Q: What does r2SCAN meta-GGA give for MgCo2Ge (Fm-3m, No. 225)?
A: The Re(ε) at 633 nm is 0.61 and the imaginary permittivity ε″ at 633 nm is 22.

Q: What does GFN1-xTB (tight binding) give for VTi3C2N2 (P4/mmm, No. 123)?
A: The lowest zone-center optical phonon frequency (negative if imaginary) is 187.1 cm-1.

Q: What does DFT (PBEsol) give for wurtzite BeO (P63mc) (+2.4% uniaxial strain along [1-100])?
A: The volume per atom is 7.0 Å³/atom.
As measured, unstrained BeO (P63mc) has a volume of 6.90 Å³/atom (diffraction).

Q: What does MGGAC give for WMoS3Se (P3m1, No. 156) (uniaxially strained by +1.2% along [0001])?
A: The calculated smallest direct gap is 1.089 eV.